DFT results

Q: What does r2SCAN+rVV10 give for CsKMg₂F₆ in Fm3̄m?
A: The density ρ is 4.11 g/cm^3, the E_hull (compound itself excluded from the hull) is 40 meV per atom and the E_coh is 4.61 eV/atom.

Task: estimate the DFT-r2SCAN result for LiCu₂Si in Fm3̄m.
Answer: net magnetic moment μ 0.00 Bohr magnetons per atom

In the lab, ScS (Fm-3m) shows a resistivity of 20 μΩ cm (300 K).
Task: estimate the DFT-r2SCAN result for ScS in P6₃/mmc.
Answer: room-temperature resistivity 27.5 uOhm cm

Task: estimate the r2SCAN+rVV10 result for TlAg₂SrTe₄ in I4mm.
Answer: density ρ 7.23 g/cm^3, E_coh 3.20 eV/atom and DOS at E_F 0.177 per eV per atom

Q: What does DFT-HSE06 give for Na2LuScO4 in P2/m?
A: The net magnetic moment μ is 0.00 Bohr magnetons per atom.

Q: What does DFT-PBEsol give for hexagonal La2O3 in P-3m1 (+2.4% biaxial strain in the (0001) plane)?
A: The E_strain is 12.25 meV per atom and the mean biaxial stress (tension positive) is 5.071 GPa.

Task: estimate the DFT-r2SCAN result for BaLu₂O₄ in Cmcm.
Answer: mean atomic volume 15.1 Å³/atom

Q: What does DFT-HSE06 give for LiUTe₂ in R3̄m?
A: The formation energy is -1.33 eV/atom.